In the lab, C10H8Br2Cl2N2Pd (P-1) shows a = 5.465, b = 6.96, c = 9.592 Å (150 K, X-ray diffraction, on the paper's own axes). With r²SCAN+D3(BJ), we obtain for C<sub>10</sub>H<sub>8</sub>Br<sub>2</sub>Cl<sub>2</sub>N<sub>2</sub>Pd (P-1, no. 2) (pressurized to 1 GPa) a unit-cell parameter a of 5.076 Å, a b lattice parameter of 7.066 Å, a lattice parameter c of 9.213 Å, a crystal density of 2.571 g cm⁻³, a nearest-neighbor distance averaged over all atoms of 1.325 Å and a minimum first-shell distance around H of 1.079 Å.
With r2SCAN meta-GGA, we obtain for C<sub>2</sub>InTeZr<sub>4</sub> (P-6m2, no. 187) a shear modulus of 91.3 GPa, a Young's modulus of 222 GPa, a negative ratio of transverse to axial strain of 0.22, a crystal density of 7.15 g cm⁻³, a bulk modulus of elasticity of 131 GPa and a universal anisotropy index (5G_V/G<sub>R</sub> + K<sub>V</sub>/K<sub>R</sub> − 6) of 0.00.
Calculations on C<sub>3</sub>H<sub>5</sub>CdCl<sub>3</sub>N<sub>2</sub> (C2/c, no. 15) with r²SCAN+rVV10 yield a nearest-neighbour bond length d(N–H) of 1.04 Å, a nearest-neighbour bond length d(C–H) of 1.08 Å, a nearest-neighbour bond length d(H–Cl) of 2.10 Å and a nearest-neighbour bond length d(Cd–Cl) of 2.54 Å.
Calculations on Ni<sub>2</sub>Zn<sub>3</sub> (P4/mmm, no. 123) with r2SCAN meta-GGA yield an intensity reflection coefficient at 450 nm of 46 %, an intensity reflection coefficient at 550 nm of 60 %, an intensity reflection coefficient at 633 nm of 63 % and an intensity reflection coefficient at 650 nm of 64 %.
Calculations on CaCrB3O7 (Cmme) with r²SCAN+U yield an energy above the convex hull of 0.0 meV atom⁻¹ and a crystal density of 3.73 g cm⁻³.
With r²SCAN+rVV10, we obtain for Ba<sub>2</sub>NPZn (P2<sub>1</sub>/m, no. 11) a 44 component of the elastic stiffness tensor in Voigt notation of 31.3 GPa, a 55 component of the elastic stiffness tensor in Voigt notation of 24.9 GPa, a 66 component of the elastic stiffness tensor in Voigt notation of 19.3 GPa, a 15 component of the elastic stiffness tensor in Voigt notation of 0.1 GPa, a 25 component of the elastic stiffness tensor in Voigt notation of 0.7 GPa and a 35 component of the elastic stiffness tensor in Voigt notation of 10.9 GPa.
With r²SCAN+rVV10, we obtain for cubic calcium sulfide (100) covered by cubic ZrRu(100) (remark: this method failed a lab check: work of separation) a work of separation of 1.64 J/m^2.
With r2SCAN meta-GGA, we obtain for the (001) surface of La<sub>2</sub>NbO<sub>10</sub>RbTi<sub>2</sub> (P4mm, no. 99) (remark: may be polar) a surface energy σ of 1.07 J/m^2.